Computed values

| crystal | symmetry | case | theory | remark | result | experiment |
|---|---|---|---|---|---|---|
| β-Si₃N₄ | - | B_{Si}–Ti_{Si} center | HSE06 | - | net spin moment (charge 0) 1 μB; net spin moment (charge -1) 0 μB; net spin moment (charge -2) 1 μB | - |
| CuAlTeS | #9 | V_{Te} | DD-RSH-CAM | - | transition level above valence band (+2/0) 0.72 eV; transition level below conduction band (+2/0) 2.26 eV; transition level above valence band (0/-1) 2.10 eV; transition level below conduction band (0/-1) 0.88 eV | - |
| fcc Pd(100)/cubic SrO(100) junction | - | - | r²SCAN+rVV10 | this method failed a lab check: work of separation | work of separation 1.15 J/m² | - |
| cubic RbF(100)/cubic Na₂S(111) junction, lattice match 2 | - | - | r²SCAN+rVV10 | - | work of separation 0.403 J/m²; shortest distance across 2.27 Å; interface dipole -1.03 eV | - |
| ScZr₅N₄ | #12 | - | r²SCAN | - | field gradient Vzz (Sc) -2.57 ×10²¹ V/m²; field gradient's asymmetry (Sc) 0.08; quadrupole coupling size (Sc) 13.7 MHz; highest NQR line (Sc) 2.92 MHz | - |
| BaPt(BO₃)₂ | #148 | - | r²SCAN | - | mean electron effective mass 2.20 m_e | - |
| NaCl-type YS | - | - | B3LYP | - | isotropic shear modulus 38.8 GPa; isotropic Young's modulus 102 GPa; isotropic Poisson's ratio 0.317; elastic constant C11 211 GPa; elastic constant C12 33.7 GPa; elastic constant C13 33.7 GPa | shear modulus = 48.9 GPa (from the elastic constants, on a single crystal), Young's modulus = 125.5 GPa (single crystal, isotropic average of ultrasonic single-crystal elastic constants), Poisson's ratio = 0.284 (single crystal, isotropic average of ultrasonic single-crystal elastic constants), C11 = 250 GPa, C12 = 20 GPa |
| YScO2 | R-3m | - | r²SCAN | - | volume 17 Å³/atom | - |
| YCuBN | #129 | - | r²SCAN | - | mean Bader charge (Y) 1.91 e; mean Bader charge (Cu) -0.10 e; mean Bader charge (B) 0.36 e; mean Bader charge (N) -2.17 e | - |
| Ba₂MgS₃ | #62 | - | r²SCAN+rVV10 shifted to the HSE06 gap | - | refractive index at 589 nm (along a) 2.21; refractive index at 589 nm (along b) 2.21; refractive index at 589 nm (along c) 2.23 | - |
| YOs₄Ge₂ | #136 | - | PBEsol | - | net magnetic moment 0.0 μB/atom | - |
| Ti₂Ga/InGaP₂(110) contact | - | - | r²SCAN with HSE06 band edges | this method failed its lab check | electron barrier 0.84 eV; hole barrier 0.89 eV | - |
| Ba5SrZn4 | P4/mmm | - | r²SCAN | metallic, and in good metals electrons carry most of the heat | bulk over shear modulus 1.42; longitudinal sound speed 2.81 km/s; transverse sound speed 1.70 km/s; mean sound speed 1.87 km/s; Debye temperature 165 K; minimum lattice thermal conductivity 0.30 W/(m K) | - |
| LaAuBi | #194 | In_{Au}, 1 in 12 | AM05 | doubtful: it includes the strain energy of another functional's geometry | substitution energy 1.3 eV | - |
| amorphous Zr83Si17 oxide | - | - | r²SCAN+rVV10 | a learned potential made the glass; this method failed its lab check; its conductivities tend to be low | Allen-Feldman thermal conductivity at 300 K 0.976 W/(m K); thermal diffusivity at 300 K 0.402 mm²/s | - |
| BaY₂S₄ (100) | #62 | Ba termination above S, from the bulk band edges | HSE06 | - | surface ionization energy 4.9 eV | - |
| Cs₂Ba₄Zn₅Sn₂₉ | #146 | - | r²SCAN+rVV10 | - | computed band gap 0.3 eV | - |
| α-Ge₃N₄(101̄0)/rhombohedral KErTe₂(101̄1) junction | - | - | r²SCAN+rVV10 | - | work of separation 0.909 J/m²; shortest distance across 2.26 Å; interface dipole 1.46 eV | - |
| rutile RuO₂(110)/tetragonal PbTiO₃(100) junction | - | - | r²SCAN+rVV10 | - | shortest distance across 1.85 Å; interface dipole 0.63 eV | - |
| Ba2CdBiSb | Cmc21 | - | r²SCAN shifted to the HSE06 gap+SOC | - | refractive index at 589 nm (along a) 4.20; refractive index at 589 nm (along b) 4.10; refractive index at 589 nm (along c) 4.32 | - |
| La₃OS₂ | #164 | - | r²SCAN | - | electrons per atom (filled shells, La 5d) 1.8; band centre from the Fermi level (filled shells, La 5d) -3.13 eV; electrons per atom (filled shells, La 4f) 0.2; band centre from the Fermi level (filled shells, La 4f) -2.55 eV; electrons per atom (filled shells, O 2p) 4.8; band centre from the Fermi level (filled shells, O 2p) -4.99 eV | - |
| Ga₂Al₂BAs₅ | #160 | +1.5% biaxial strain in the (10-10) plane | r²SCAN | - | lowest optical phonon at the zone centre (negative if imaginary) 48.04 cm⁻¹ | - |
| Nb2TaAu2 | I4/mmm | - | PET-MAD-S 1.6 (machine-learned potential) | without LO-TO splitting | highest zone-center phonon frequency 189 cm-1 | - |
| Hf6CuZn5 | C2/m | Au substituting for Zn (site 1 of 3), 1 in 10 | HISS | - | density of states within about 0.4 eV of the Fermi level 0.436 states/eV per atom | - |